Ba2ScHO3 (I4mm, No. 107) | DFT (r2SCAN) | specific heat capacity at constant volume cV (T = 298 K): 0.376 J g⁻¹ K⁻¹
SrAg6Al4Ge2O12 (Cm, No. 8) | DFT (r2SCAN) | enthalpy of formation: -2.00 eV/atom
Nb3Fe8Al (P3m1, No. 156) | DFT (r2SCAN) | volumetric mass density: 7.79 g/cc | ΔE vs. competing phases: 42 meV per atom | cohesive energy (E_coh): 5.09 eV/atom | density of states at the Fermi level: 0.76 per eV per atom
B14As3P11 (C2, No. 5) | r²SCAN+rVV10 | calculated energy band gap: 1.34 eV
Ca2Au4Al5 (Fmmm, No. 69) | DFT (r2SCAN) | reflectance (λ = 450 nm): 58 % | reflectance (λ = 550 nm): 61 % | reflectance (λ = 633 nm): 62 % | reflectance (λ = 650 nm): 62 %
La6CN2F3 (C2/m, No. 12) | DFT (r2SCAN) | plasma frequency: 3.40 eV | Fermi-surface rms average of vF: 4.86 ×10⁵ m/s | λ × ρ0: 22.9 ×10⁻¹⁶ Ω m² | smallest intraband plasma frequency: 2.29 eV | highest plasma frequency ωp in any direction: 3.96 eV | ρ0λ along the best axis: 18.6 ×10⁻¹⁶ Ω m²
amorphous Zr36Hf26Al23Y15 oxide | r²SCAN+rVV10 (remark: a learned potential made the glass) | Cahill-Pohl minimum thermal conductivity at 300 K: 1.0 W/m-K | high-temperature minimum thermal conductivity (Cahill model): 1.2 W/m-K | longitudinal sound velocity vl: 5.54 km/s | S-wave velocity: 2.89 km/s
tungstenite (WS2) (P6_3/mmc, No. 194), complex of chlorine incorporated on the sulfur sublattice and niobium incorporated on the tungsten sublattice | hybrid DFT (HSE06) | association energy ((Cl_S–Nb_W)^× from Cl_S^• + Nb_W′, isolated defects minus complex): 0.81 eV
ScZr2Cu2 (P4/mbm, No. 127) | DFT (r2SCAN) | reflectance (λ = 450 nm): 37 % | reflectance (λ = 550 nm): 50 % | reflectance (λ = 633 nm): 55 % | reflectance (λ = 650 nm): 56 %
Co3PtN (Pm-3m, No. 221), elements: metals | DFT (r2SCAN) | lowest energy change on exchanging the positions of two dissimilar atoms: 1.75 eV
Cu2CoSiO5 (C2/m) | r²SCAN+U | net magnetic moment μ: 0.00 μ_B/atom
MgCr2Te4 (Fd-3m, No. 227), absolute temperature 600 K | r²SCAN+rVV10 | cutoff frequency for 50% of the phonon heat transport: 38 cm-1 | cutoff frequency for 90% of the phonon heat transport: 79 cm-1
InSbO4 (P2_1/c, No. 14) | DFT (r2SCAN) | square root of the per-axis mean-square displacement (MSD) of In at 0 K: 0.033 Å | square root of the per-axis mean-square displacement (MSD) of Sb at 0 K: 0.028 Å | square root of the per-axis mean-square displacement (MSD) of O at 0 K: 0.054 Å
ordered Sr0.5Ca0.5O2 (C2/m, No. 12) | r²SCAN shifted to the HSE06 gap | photon energy at which the direct absorption coefficient reaches 1 μm⁻¹: 4.59 eV | calculated blueshift of the absorption onset from the bandgap: 0.19 eV | photon energy at which the direct absorption coefficient reaches 10 μm⁻¹: 6.33 eV | direct contribution to the absorption coefficient at 589 nm: 0.00 per μm | ideal solar conversion efficiency of a 0.5 micron thick PV cell without phonon-assisted absorption: 0.0 %
Ni2In3 (P-3m1) | DFT (PBEsol) | room-temperature resistivity: 7.2 μΩ cm
Sr2YCu2MnO7 (Ima2, No. 46) | r²SCAN+U | electron DOS mass mde: 1.5 m_e | effective density of states for electrons at T = 300 K: 4.6e+19 per cm³ | energy of the next same-spin conduction band above the lowest conduction band: 0.01 eV | spin splitting between the conduction band edges: 0.02 eV | effective hole mass: 0.65 m_e | density of states effective mass of holes: 3.0 m_e
Sr2NbO4 (I4/mmm, No. 139), in the Ba2NbO4 lattice | DFT (r2SCAN) | near-Fermi-level density of states (DOS, window half-width ≈ 0.2 eV): 0.480 states/eV per atom
MgCu4S3Te2 (R3m, No. 160) | MACE-MPA-0 (machine-learned potential) (remark: without LO-TO splitting) | top zone-centre optical mode: 311 cm-1
Ta4WMn (P4/mmm) | DFT (r2SCAN) | Ta 5d contribution to N(EF) in states per eV per Ta atom: 0.49 | W 5d contribution to N(EF) in states per eV per W atom: 0.87 | Mn 3d contribution to N(EF) in states per eV per Mn atom: 0.43
Sc4GaSbN (Cmcm, No. 63) | DFT (r2SCAN) | Sb quadrupolar coupling constant CQ (absolute value): 68.1 MHz | frequency of the uppermost Sb NQR line: 20.2 MHz | nitrogen electric field gradient (Vzz): 2.48 ×10²¹ V/m² | asymmetry parameter of the electric field gradient at N: 0.01 | N quadrupolar coupling constant CQ (absolute value): 1.23 MHz | frequency of the uppermost N NQR line: 0.924 MHz
Cs(NH3)OH (P2_1/c, No. 14) | r²SCAN+rVV10 | 46 component of the elastic stiffness tensor in Voigt notation: -0.8 GPa
Cd2OSe (I-42d) | hybrid DFT (HSE06) | calculated lowest direct bandgap: 0.84 eV
Y4Bi4AuRhSn6O28 (P1, No. 1) | r²SCANh | enthalpy of formation: -2.00 eV/atom
Mg3VO4 (Cmmm, No. 65), temperature: 300, grain: 20 | hybrid DFT (HSE06) (remark: without scattering by spins) | largest principal value of the lattice thermal conductivity tensor at 300 K (HSE06, phonon BTE): 33.86 W/m-K | HSE06-BTE average κ_lat at 300 K with no isotope scattering: 31.68 W/m-K | lattice thermal conductivity along the a axis at 300 K from the Boltzmann transport equation with HSE06: 26.79 W/m-K | κph,b (300 K, HSE06 BTE): 29.68 W/m-K | lattice part of the thermal conductivity parallel to c at 300 K (Boltzmann transport theory, HSE06 hybrid DFT): 33.86 W/m-K
Tl2MnSnCl6 (R-3, No. 148), (11-20)-oriented surface, 11.1 Å thick film | hybrid DFT (HSE06) (remark: not the ground state) | surface ionization potential (IP): 6.54 eV
Pt2Cu5Au2 (C2/m, No. 12) | DFT (r2SCAN) | 5d-projected electron count per Pt site in the occupied bands: 9.2 | occupied Pt 5d band centre relative to EF: -3.08 eV | 3d-projected electron count per Cu site in the occupied bands: 9.8 | occupied Cu 3d band centre relative to EF: -2.49 eV | 5d-projected electron count per Au site in the occupied bands: 9.7 | occupied Au 5d band centre relative to EF: -4.63 eV
Ba6Sc2Ga4O15 (P2/c, No. 13) | hybrid DFT (HSE06) | calculated energy band gap: 5.14 eV
C5H5O4Cl (P-1) | r²SCAN+rVV10 | enthalpy of formation: -0.63 eV/atom
Ca2SnGe2 (P4/mbm) | PBEsol with spin–orbit coupling | electron–phonon mass-enhancement parameter λ: 0.49 | partial λ of the lowest three phonon branches relative to λ_tot: 18 % | superconducting transition temperature: 0.78 K | anisotropic superconducting transition temperature: 0.84 K | Tc (McMillan): 0.90 K | Tc (Allen-Dynes): 0.92 K
LiAlSi (F-43m, No. 216) | DFT (r2SCAN) | volume: 17.2 Å³/atom; vs experiment: volume 17.38 Å³/atom (diffraction)
Ti2GaN (P63/mmc) | DFT (r2SCAN) | 11 component of the elastic stiffness tensor in Voigt notation: 327 GPa | 12 component of the elastic stiffness tensor in Voigt notation: 81.8 GPa | 13 component of the elastic stiffness tensor in Voigt notation: 106 GPa | 33 component of the elastic stiffness tensor in Voigt notation: 303 GPa | 44 component of the elastic stiffness tensor in Voigt notation: 130 GPa
Rh3In2Se2 (R-3m, No. 166) | DFT (r2SCAN) | 400–700 nm absorption cross section per volume of a sphere in water in the small-particle limit: 15 μm²/μm³ | 700–1350 nm absorption cross section per volume of a sphere in water in the small-particle limit: 4.3 μm²/μm³